DFT results

When tetragonal AlInN₂ in I-42d, No. 122 (compare: mixture) is calculated with RPBE against the same mixture, the RPBE energy relative to the mixture of competing phases is 40 meV/atom.
We ran DFT-HSE06 on cubic caesium sulfide in Fm-3m, No. 225 and found that its calculated bandgap is 2.94 eV.
When CdBeSeTe in P3m1 is calculated with DFT (LDA), the calculated bandgap is 0.50 eV.
We ran DFT-PBEsol on GaAl2BN4 in I-42m and found that its shear sound speed (polycrystalline) is 5.891 km s⁻¹ and its Debye temperature (elastic) is 922.5 K.
When tetragonal GaInN₂ in P-4m2, No. 115 (uniaxial strain ∥ [001]: -1.2%) is calculated with SevenNet-0 (machine-learned potential), the strain energy is 0.700 meV/atom and the σ_uniaxial (tensile > 0) is -1.324 GPa.
When cubic Cs₂F₆LiY in Fm-3m, No. 225 is calculated with DFT-r2SCAN, the magnetization M is 0.00 μB per atom.
When a sheet of CaSnO2 is calculated with DFT (LDA), the calculated lowest direct bandgap is 1.974 eV.
When GaN (F-43m) is measured, the electron mass is 0.15 m_e (zincblende). We ran DFT-PBE on zincblende gallium(III) nitride and found that its electron effective mass is 0.14 mₑ.
Experimentally, OsB2 (Pmmn) has a Young's modulus of 410 GPa (polycrystal, nanoindentation). When rhombohedral osmium diboride in R-3m, No. 166 is calculated with DFT-r2SCAN, the modulus of rigidity is 224 GPa and the Young's modulus of elasticity is 550 GPa.
We ran DFT-r2SCAN on orthorhombic Au₄Gd₃Ge₄ in Immm, No. 71 and found that its largest atomic magnetic moment is 7.13 Bohr magnetons, its magnetic polarization J is 0.38 T, its abs(P(E_F)) is 7 % and its magnetic energy difference ΔE = E_other − E_FM (lowest-energy other order) is 0.0 meV per magnetic atom.
We ran DFT-r2SCAN on trigonal AgAuMg in P-3m1, No. 164 and found that its density is 10.37 g/cm3, its decomposition energy (negative if stable) is 35 meV/atom, its cohesive energy per atom is 3.04 eV per atom and its density of states at the Fermi level is 0.29 per eV per atom.
In the lab, Ni0.5Mn0.5Al (alloy, Pm-3m) shows a saturation moment per atom of 0.385 μB (4 K, vibrating sample magnetometry). When tetragonal Al₂MnNi in P4/mmm, No. 123 is calculated with DFT-r2SCAN, the magnetization M is 0.71 μB per atom.
Experiment gives CuS (P63/mmc) a volume of 16.97 Å³/atom (diffraction). When CuS in R3m is calculated with DFT-PBEsol, the mean atomic volume is 16.3 Å3/atom.
When LaMnO3 in R-3c (double counting: following, kelvin: 600) is calculated with PBEsol+DMFT at 600 K, the relative DMFT spectral weight of the magnetic ions at the poorer gap edge (taken as 0 for no gap or a gap set by a wide band) is 0.0 %.
We ran DFT-PBE on the cubic AuIrSr₂ (111) surface in Fm-3m, No. 225 and found that its workfunction is 3.13 eV.
When trigonal lithium fluorosilicate in P312, No. 149 is calculated with DFT-HSE06, the calculated minimum direct band gap is 11.06 eV.
We ran r2SCANh on LiAuCl2 in R-3m and found that its mean atomic volume is 21.5 Å3/atom.
Measurements on CsBr (Pm-3m) find a band gap of 7.3 eV. When NaCl-type cesium bromide is calculated with GW (G₀W₀@PBE), the calculated bandgap is 6.90 eV.
When CaZn2 in P6/mmm is calculated with DFT-PBEsol, the mean atomic volume is 20.8 Å3/atom.
We ran rev-vdW-DF2 on a sheet of 3R-NbS2 in R3m (2 layers) and found that its energy of cleavage is 0.41 J m⁻².
When monoclinic Li₆S₁₁Zr₄ in C2/m, No. 12 is calculated with DFT-HSE06, the calculated minimum direct band gap is 1.94 eV.
When BeGeN2 (Pmc21) is measured, the band gap is 4.9 eV (powder, diffuse reflectance). We ran DFT-HSE06 on tetragonal BeGeN₂ in I-42d, No. 122 and found that its calculated minimum direct band gap is 4.53 eV, its density is 4.98 g/cm3 and its decomposition energy (negative if stable) is 5 meV/atom.
We ran DFT-PBEsol on hexagonal AgCu₂Sn in P-6m2, No. 187 (remark: without LO-TO splitting) and found that its top zone-centre optical mode is 272 cm^-1.
When Cu3Bi2 in P-3m1 is calculated with DFT-r2SCAN, the DOS within ~0.2 eV of E_F is 0.340 states/eV per atom.
Experiment gives WC (P-6m2) a volume of 10.32 Å³/atom (diffraction). We ran DFT-PBE on orthorhombic tungsten carbide in Pmma, No. 51 and found that its mean atomic volume is 13.6 Å3/atom.
We ran DFT-PBEsol on CsCl-type rhodium aluminide and found that its bulk resistivity at room temperature is 4.4 micro-ohm cm.
We ran DFT-PBEsol on Cs2LiAlAs2 in Ibam and found that its formation energy from the elements is -0.65 eV per atom.
We ran PET-OMat-S (machine-learned potential) on orthorhombic CuNiPdSn in Pmm2, No. 25 (remark: without LO-TO splitting) and found that its top zone-centre optical mode is 217 cm^-1.
In experiments on MgAl2O4 (spinel, Fd-3m) at ambient pressure, a = 8.08 Å (299 K, X-ray diffraction) and the density is 3.58 g/cm³. We ran DFT-PBEsol on magnesium aluminum oxide spinel (at 1.5 GPa) and found that its lattice parameter along the a axis is 8.085 angstrom, its density is 3.576 g/cm3, its average nearest-neighbour interatomic distance is 1.922 angstrom, its minimum first-shell distance around O is 1.919 angstrom, its maximum first-shell O–neighbour separation r_max is 1.938 angstrom and its volume change is -0.764 %.
When monoclinic MoNaO₆V in P2₁/m, No. 11 is calculated with DFT-r2SCAN, the static relative permittivity is 13.4.
When the rocksalt yttrium antimonide (110) surface in Fm-3m, No. 225 (6.5 Å thick layer) is calculated with optB88-vdW, the DOS within ~0.2 eV of E_F is 0.444 states/eV per atom.
We ran DFT-PBEsol on cubic AgMgP in F-43m, No. 216 and found that its mean atomic volume is 18.4 Å3/atom.